Computed values

[HSE06] Mg2Zn4S5Se (space group Cm): calculated largest spacing between adjacent energy levels near the Fermi level = 3.228 eV, calculated HOMO-LUMO gap = 3.228 eV
[r2SCAN shifted to the HSE06 gap] Fr2KLaF6 (space group Fm-3m): energy at which direct absorption first reaches 10 per micrometre = 9.10 eV, optical absorption coefficient for vertical transitions at a wavelength of 589 nm = 0.00 per μm, ideal solar cell efficiency η (thickness L = 0.5 μm, direct absorption) = 0.0 %
[r2SCAN with HSE06 band edges] beta-aluminum titanate, point defect N_O, 4c site (0, 0.24, 0.25): full width at half maximum of the emission band at 300 K for electron capture at charge 0 = 0.70 eV
[r2SCAN+D3(BJ)] Sn2Pt3S5Se5 (space group P3m1), at 4 GPa: cell volume per atom = 19.8 Å³/atom
[r2SCAN] MgHf3N4 (space group Pm-3m): shortest Hf–N bond length = 2.24 Å, shortest Mg–N bond length = 2.24 Å
[r2SCAN] ordered Ga1.5Al1.5P2N (space group P3m1): formation energy = -0.54 eV atom⁻¹
[vdW-DF-cx] full-Heusler Ni2MnSn: cell volume per atom = 13.4 Å³/atom; vs measured: volume 13.85 Å³/atom (diffraction)
[PET-OMat-S (machine-learned potential)] WMn2Pt (space group P4/mmm), +1.6% uniaxial strain along [110] (remark: without LO-TO splitting): maximum zone-center phonon frequency (no LO-TO splitting) = 240 cm-1
[PBEsol] Co4NiPt4Cu (space group Cm), at 1.5 GPa: D(E) averaged from about 0.2 eV below to about 0.2 eV above E_F = 1.012 states/eV per atom, spin polarization near E_F = -57.84 %, maximum site-projected spin moment = 1.908 μB
[r2SCAN] SrNi4Ga2 (space group I4/mcm): average Bader volume of Sr = 17.4 Å3, average Bader volume of Ni = 13.9 Å3, average Bader volume of Ga = 15.7 Å3
[r2SCAN+U+rVV10] Rb2CuHgBr6 (space group P2_1/c): calculated band gap = 0.84 eV
[r2SCAN] MgRuNiAl (space group F-43m): lattice parameter a = 5.951 Å
[HSE06] TlMo3O8 (space group C2/m): size of the largest magnetic moment inside any molybdenum atomic sphere = 1.60 μB
[r2SCAN with spin–orbit coupling] ordered CuTe0.5Se1.5 (space group Cc), mobile holes (h⁺) (remark: The undoped crystal's own electrons and holes change the coefficient by 10 μV/K or more up to 10¹⁹ per cm³ at 600 K and up to 10²⁰ at 900 K, and the second set's often at heavier doping and lower temperature too. Those values hang on the gap, and on giving electrons and holes the same relaxation time. r2SCAN usually makes a gap too narrow. HSE06 gives these bands a gap of 0.97 eV): peak τ-scaled power factor σS²/τ at 300 K = 16 ×10¹⁰ W/(m K² s), peak τ-scaled power factor σS²/τ at 600 K = 38 ×10¹⁰ W/(m K² s), peak τ-scaled power factor σS²/τ at 900 K = 51 ×10¹⁰ W/(m K² s)
[r2SCAN shifted to the HSE06 gap with spin–orbit coupling] K2UO4 (space group Pbam): refractive index for 589 nm light polarised parallel to the a-axis = 1.75, refractive index at 589 nm for light polarized along b = 1.85, refractive index at 589 nm for light polarized along c = 1.95
[r2SCAN+rVV10] alpha-germanium selenide (100) surface, terminated by Ge over Se: surface energy per unit area = 0.25 J/m2
[r2SCAN+rVV10 with HSE06 band edges] BaTe3(100)/Th2N2Te(103) interface: valence band discontinuity ΔE_v (positive if higher in BaTe3) = -0.56 eV, conduction band discontinuity ΔE_c (positive if higher in BaTe3) = -1.22 eV
[PBEsol] KIrO2 (space group P6_3/mmc) (remark: doubtful: two programs disagree under PBEsol): electron band mass = 1.16 m_e
[r2SCAN] In3GaF6 (space group Fmmm) (remark: has imaginary modes): ε_inf = 4.86, refraction index = 2.21, linear birefringence = 0.619, sub-bandgap reflectance = 0.141, optical polarizability = 23.9 Å³ per formula unit, maximum polar-mode LO frequency ω_LO = 497 cm-1
[r2SCAN] NASICON-type SrTi4(PO4)6: dω/dP of the highest-frequency phonon = 4.3 cm-1/GPa, Grüneisen parameter γ_i of the highest-wavenumber mode = 0.22, lowest mode Grüneisen parameter γ_i, excluding modes below 50 cm-1 = -2.2, B = 63 GPa
[PBEsol] Tb2O2S (terbium oxysulfide) (space group I4/mmm): density = 7.754 g cm⁻³, ⟨d_NN⟩ = 2.400 Å, lattice parameter a = 3.730 Å, unit-cell parameter c = 11.76 Å, S-site bond length averaged over the 22 nearest neighbours = 3.471 Å; vs measured: Tb2O2S (P-3m1): density 7.56 g/cm³ (X-ray)
[r2SCAN+rVV10] RbPbZnBr5 (space group C2/c): cell volume per atom = 35.7 Å³/atom
[r2SCAN] La3Co3Cu (space group Cmcm): average Bader volume of La = 23.8 Å3, average Bader volume of Co = 18.8 Å3, average Bader volume of Cu = 18.5 Å3
[r2SCAN] Ti6Pd5Au (space group Immm): N(E_F) with SOC = 0.77 per eV per atom